{"formula": "Ag2SiS3", "sg": "P2_1/c", "xc": "r2SCAN", "field gradient Vzz (Si) [×10²¹ V/m²]": -2.66, "field gradient's asymmetry (Si)": 0.84}
{"formula": "In4Al2AsSb5", "sg": "P3m1", "case": "+2% biaxial strain in the (0001) plane, other dimensions held", "xc": "r2SCAN", "lowest optical phonon at the zone centre (negative if imaginary) [cm⁻¹]": 26.15}
{"formula": "Ba2TiSi2O8", "sg": "P4bm", "xc": "r²SCAN shifted to the HSE06 gap", "refractive index at 589 nm (across c)": 1.75, "refractive index at 589 nm (along c)": 1.81, "experiment": "refractive index = 1.775 (at 589 nm, in the basal plane), refractive index = 1.765 (fresnoite, single crystal, at 589 nm, along c)"}
{"formula": "monoclinic triiron tetraselenide", "xc": "r²SCAN+rVV10", "magnetic moment [μB/atom]": 0.0, "experiment": "saturation moment per atom = 0.0986 μB (ordered NiAs type)"}